formula & space group & system & experiment & method & electronic heat capacity coefficient γ [mJ/(mol K²)] \\
\hline
Ni$_{2}$MgSrSi$_{2}$ & #164 & - & - & PBEsol+DMFT & 6.684 \\
infinite-layer SrCuO2 & P4/mmm & -1.6% biaxial strain in the (001) plane & - & PBEsol+DMFT & 2.772 \\
V$_{3}$P & #223 & - & - & PBEsol+DMFT & 4.844 \\
Co$_{2}$BaSb$_{2}$ & #139 & - & - & PBEsol+DMFT & 30.675 \\
CoHf$_{3}$O & #63 & - & - & PBEsol+DMFT & 5.925 \\
Al$_{4}$Cu$_{2}$CoPt & #139 & - & - & PBEsol+DMFT & 9.064 \\
AlCo$_{3}$Zr$_{2}$ (10$\bar{1}$0) surface & #194 & d$_{slab}$ = 8.7 Å & - & PBEsol+DMFT & 23.454 \\
TaV$_{2}$ & #164 & - & - & PBEsol+DMFT & 14.961 \\
VGeSb & #107 & using the VGeAs cell parameters & - & PBEsol+DMFT & 4.773 \\
VSn4 & I-42m & +2% uniaxial strain along [100], other dimensions held & - & PBEsol+DMFT & 16.630 \\
IrTiGe & #216 & - & - & PBEsol+DMFT & 12.855 \\
FeRhSi2 & P4/mmm & on the lattice of FeCoSi2 & - & PBEsol+DMFT & 14.472 \\
Co3Ni2 & P-3m1 & - & - & PBEsol+DMFT & 65.35 \\
NbB$_{4}$ & #194 & - & - & PBEsol+DMFT & 3.965 \\
VSiTe & #129 & 2D form, 1 layer thick & - & PBEsol+DMFT & 6.789 \\
Fe$_{2}$TiZr$_{3}$As$_{3}$ & #38 & - & - & PBEsol+DMFT & 84.033 \\
CaTiSe3 & Pm-3m & - & - & PBEsol+DMFT & 4.430 \\
ZnRuZrSc & #216 & - & - & PBEsol+DMFT & 7.372 \\
HfTiO & P2/m & - & - & PBEsol+DMFT & 2.523 \\
ZnRh$_{2}$Ir & #65 & - & - & PBEsol+DMFT & 8.764 \\
VTaS4 & P2/c & - & - & PBEsol+DMFT & 11.412 \\
L12 PtNi3 & Pm-3m & +2% biaxial strain in the (111) plane & - & PBEsol+DMFT & 41.48 \\
B31 nickel monosilicide (NiSi) & - & - & Sommerfeld coefficient = 1.73 mJ/(mol K²) & PBEsol+DMFT & 1.180 \\
Ni$_{3}$Rh & #221 & - & - & PBEsol+DMFT & 30.980 \\